DFT results

[r²SCAN+D4] Ag3I2Cl (space group R3m): formation enthalpy = -0.38 eV atom⁻¹
[r²SCAN+rVV10] LiAs3O4Cl2 (space group Cc): volume per atom = 16.0 A^3/atom
[PBE+D3(BJ)] HfPtSSe3 (space group Pm), sheet, 1L nanosheet: cleavage energy = 0.50 J/m2
[PBEsol] L12 ScPt3 (space group Pm-3m), +3% uniaxial deformation along [001]: mass density = 16.77 g/cc, mean nearest-neighbour distance = 2.768 Å, minimum distance from Pt to its nearest neighbors = 2.768 Å, maximum distance from Pt to its first-shell neighbors = 2.824 Å, ⟨ε⊥⟩ = -0.957 %
[PBE] NdPdCd2 (space group Cmcm): formation enthalpy = -0.56 eV atom⁻¹
[r²SCAN] SrCuP (space group P4/nmm): net magnetization = 0.00 Bohr magnetons per atom
[PET-MAD-S 1.6 (machine-learned potential)] AlBPSb (space group P3m1): lowest q = 0 optical phonon frequency ν_opt (minus sign if imaginary) = 99.34 1/cm
[PBE] ordered Hf0.5Zr0.5C (space group R-3m), neutral Zr-on-Hf antisite, 28-atom simulation cell, with respect to the elemental phases (remark: doubtful: it includes the strain energy of another functional's geometry): E_form = 0.09 eV
[r²SCAN+U] Sr3Pb2Mn5O15 (space group R-3m): mass density = 6.78 g/cc, energy relative to competing phases = 41 meV per atom
[r²SCAN] SnSbTe (space group P-3m1): volume per atom = 31.2 A^3/atom
[PBEsol+DMFT at 600 K with a fixed double counting, paramagnetic] Ti4FeGe3 (space group I4/mcm), double counting: fixed, kelvin: 600: Eg (DMFT, paramagnetic) = 0.0 eV, effective mass enhancement from dynamical mean-field theory = 2.4, Sommerfeld coefficient γ per formula unit from DMFT = 80.3 mJ/(mol K²), max. long-lived local moment mz (DMFT, PM phase) = 1.2 Bohr magnetons, largest DMFT instantaneous on-site magnetic moment (z component) = 2.08 Bohr magnetons
[r²SCAN] anhydrous lithium hydroxide (space group I-42d): calculated direct gap Eg^dir = 5.30 eV
[VASP (PBEsol with hybrid band edges)] CuI-based alloy (CuBr fraction: 20%, dopant: Li, doping level: 10^16.5/cm³, growth temp.: 200 °C, anion share: 0.81): log₁₀(p/cm⁻³) = 18.44, acceptor transition level relative to the VBM = 0.167 eV, common logarithm of the compensating charge per cubic centimetre = 16.83
[PBE+U linear response] BaMn2N2 (space group I4/mmm), transition: Néel: Weiss constant θ from linear-response Jij = -3259 K, magnon band width W_mag (linear-response method) = 231 meV, spin-wave velocity vsw from linear-response theory = 59.2 km/s
[r²SCAN+rVV10] Na2Ga3 (space group I4/mmm): mass density = 3.73 g/cc, E_coh = 2.42 eV atom⁻¹
[r²SCAN] Heusler Ru2TaAl: shear modulus μ = 150 GPa, Young's modulus (Y) = 378 GPa
[HSE (33% exact exchange) defect energies in mass action] GaSb, doped with 10^20.1 cm⁻³ Zn, grown at 500 °C with anion share 0.7 (remark: in holes, at the solubility limit): log10 doping limit (cm⁻³) = 20.38
[r²SCAN] Li2PdSe2 (space group Immm): net magnetization = 0.00 Bohr magnetons per atom
[r²SCAN] Ba2CdPb (space group Fm-3m): formation enthalpy = -0.61 eV atom⁻¹
[optB88-vdW] InAl2N3 (space group I-4m2), biaxially strained by -3% in the (001) plane: ΔE vs. the undeformed cell = 16.38 meV per atom, mean in-plane stress (negative in compression) = -7.391 GPa
[r²SCAN] CsUTaO6 (space group Imma): mass density = 6.83 g/cc, energy relative to competing phases = -18 meV per atom, E_coh = 6.55 eV atom⁻¹
[r²SCAN] Ca5IrCd4 (space group P-1): mass density = 5.01 g/cc, energy relative to competing phases = 42 meV per atom, E_coh = 2.53 eV atom⁻¹, density of states at the Fermi level = 0.66 per eV per atom
[HSE06@PBE] trimagnesium diantimonide (space group P-3m1), external pressure of 2 GPa: calculated band-gap energy = 0.59 eV; vs experiment: Mg3Sb2 (α, P-3m1) at ambient pressure: band gap = 0.82 eV (298 K)
[LDA] KAs4O6Br (space group P6/mmm): volume per atom = 16.9 A^3/atom; vs experiment: volume = 17.86 Å³/atom (diffraction)
[our DFT code (PBEsol)] GaN: GaN with 2 Ga and 1 Mg added, in charge state +2, structure bff94b: ΔE vs. initial structure = -0.51 eV
[r²SCAN] V3Cr3BP2 (space group P-62m): volume per atom = 11.1 A^3/atom
[revPBE+D3(BJ)] wurtzite AlP (space group P63mc), -1% biaxial strain in the (0001) plane: static dielectric constant = 10.1; vs experiment: unstrained AlP (zincblende, F-43m): static permittivity = 9.8 (298 K)
[r²SCAN] CsBi2F7 (space group Cmmm): formation enthalpy = -2.66 eV atom⁻¹
[r²SCAN+rVV10] hexahydroborite (Ca[B(OH)4]2·2H2O): net magnetization = 0.00 Bohr magnetons per atom
[LDA] inverse perovskite Sc3InC (remark: doubtful): DOS within ~0.2 eV of EF = 0.163 states/eV per atom
[r²SCAN] RaPdH3 (space group I4/mcm): volume per atom = 14.2 A^3/atom
[PBEsol] Li4ClF3 (space group Pm-3m): electron effective mass = 0.69 mₑ